Computed values

When AlC<sub>2</sub>Ti<sub>3</sub> MAX phase is calculated with PBEsol+DMFT at 600 K with a fixed double counting, paramagnetic, the paramagnet's gap by DMFT is 0.0 eV, the mass enhancement by DMFT is 1.11, the electronic heat capacity coefficient γ by DMFT, per formula unit is 4.6 mJ/(mol K²), the instantaneous local moment by DMFT is 1.535 μB and the lasting local moment by DMFT is 0.07 μB. When it is measured, the band gap is 0 eV (MAX phase, a metal, no gap) and the Sommerfeld coefficient is 4.5 mJ/(mol K²) (MAX phase, low-temperature heat capacity).
When CCr<sub>2</sub>Ga (P6<sub>3</sub>/mmc) (double counting: fixed, bands: pbesol, kelvin: 600) is calculated with PBEsol+DMFT at 600 K with a fixed double counting, paramagnetic, the paramagnet's gap by DMFT is 0.0 eV, the mass enhancement by DMFT is 1.82, the electronic heat capacity coefficient γ by DMFT, per formula unit is 21.5 mJ/(mol K²), the paramagnet's largest lasting local moment along one axis by DMFT is 0.89 μB and the largest instantaneous local moment along one axis by DMFT is 2.16 μB. In the lab, CCr2Ga (Cr2AlC type, P63/mmc) shows a band gap of 0 eV (a metal, no gap) and a Sommerfeld coefficient of 20.248 mJ/(mol K²) (specific heat).
We ran PBEsol+DMFT at 600 K with a fixed double counting, paramagnetic on B27 BFe (double counting: fixed, bands: pbesol, kelvin: 600) and found that its paramagnet's gap by DMFT is 0.0 eV, its mass enhancement by DMFT is 2.40, its electronic heat capacity coefficient γ by DMFT, per formula unit is 21.0 mJ/(mol K²), its paramagnet's largest lasting local moment along one axis by DMFT is 0.90 μB and its largest instantaneous local moment along one axis by DMFT is 1.92 μB. As measured, BFe (Pnma) has a band gap of 0 eV (a metal, no gap) and a Sommerfeld coefficient of 10.33 mJ/(mol K²).
We ran PBEsol+DMFT at 600 K with a fixed double counting, paramagnetic on Fe<sub>4</sub>NaSb<sub>12</sub> (P1) and found that its paramagnet's gap by DMFT is 0.0 eV, its mass enhancement by DMFT is 1.93, its electronic heat capacity coefficient γ by DMFT, per formula unit is 70.6 mJ/(mol K²), its largest instantaneous local moment along one axis by DMFT is 2.15 μB and its paramagnet's largest lasting local moment along one axis by DMFT is 1.41 μB. As measured, Fe4NaSb12 (Im-3) has a band gap of 0 eV (a metal, no gap) and a Sommerfeld coefficient of 145 mJ/(mol K²) (below 14 K, from the heat capacity, on a polycrystal).
When FeS (P4/nmm) (double counting: fixed, bands: r2scan, kelvin: 600) is calculated with r2SCAN+DMFT at 600 K with a fixed double counting, paramagnetic, the paramagnet's gap by DMFT is 0.0 eV, the mass enhancement by DMFT is 1.38, the electronic heat capacity coefficient γ by DMFT, per formula unit is 2.5 mJ/(mol K²), the paramagnet's largest lasting local moment along one axis by DMFT is 0.17 μB and the largest instantaneous local moment along one axis by DMFT is 1.74 μB. As measured, FeS (P-62c) has a band gap of 0.1 eV (p-type). As measured, FeS (P4/nmm) has a Sommerfeld coefficient of 5.1 mJ/(mol K²) (at a low temperature, from the heat capacity, on a single crystal).
When pyrite-type NiSe2 (Pa-3) (double counting: fixed, bands: pbesol, kelvin: 600) is calculated with PBEsol+DMFT at 600 K with a fixed double counting, paramagnetic, the paramagnet's gap by DMFT is 0.0 eV, the mass enhancement by DMFT is 1.61, the electronic heat capacity coefficient γ by DMFT, per formula unit is 8.7 mJ/(mol K²), the paramagnet's largest lasting local moment along one axis by DMFT is 0.33 μB and the largest instantaneous local moment along one axis by DMFT is 1.09 μB. In experiments on NiSe2 (Pa-3), the Sommerfeld coefficient is 8.49 mJ/(mol K²) (by heat capacity).